DFT results

Q: What does r2SCAN+D3(BJ) give for Al1 In2 Se2 Te1 (Cm, no. 8) (-3% (001) biaxial strain)?
A: The volume is 28.8 Å³ per atom.

Q: What does r2SCAN+rVV10 give for Br2 I2 In2 Sn1 (C2/m, no. 12)?
A: The volume is 36.4 Å³ per atom.

Task: estimate the r2SCAN+rVV10 result for In1 K1 O2 (R-3m, no. 166).
Answer: volume 14.3 Å³ per atom

Q: What does DFT (PBEsol) give for NaLiSnTeO6 (R3)?
A: The volume is 12.4 Å³ per atom.

In the lab, Ga3 Ni2 (P-3m1) shows a volume of 13.89 Å³/atom (diffraction).
Q: What does r2SCAN meta-GGA give for Ga3 Ni2 (P-4c2, no. 116)?
A: The volume is 13.8 Å³ per atom.

Task: estimate the r2SCAN+rVV10 result for Sb1 Sc2 Y1 (Cmcm, no. 63).
Answer: volume 25.9 Å³ per atom

Q: What does r2SCAN meta-GGA give for Ba2Si3 (Cmcm)?
A: The volume is 27.5 Å³ per atom.

Task: estimate the r2SCAN meta-GGA result for Au6 Mg1 Y5 (Immm, no. 71).
Answer: volume 22.3 Å³ per atom

Q: What does r2SCAN meta-GGA give for Al1 Mn1 Sn1 (Pnma, no. 62)?
A: The volume is 15.3 Å³ per atom.

Q: What does HSE06 hybrid DFT give for Cr1 La2 Mo1 O8 (C2, no. 5) (remark: doubtful)?
A: The volume is 13.6 Å³ per atom.

Task: estimate the r2SCAN meta-GGA result for Cu1 Mg4 Rh2 (R-3m, no. 166).
Answer: volume 16.6 Å³ per atom

Q: What does PBEsol0+SOC give for Pb5S2Se3 (R3m)?
A: The volume is 35.2 Å³ per atom.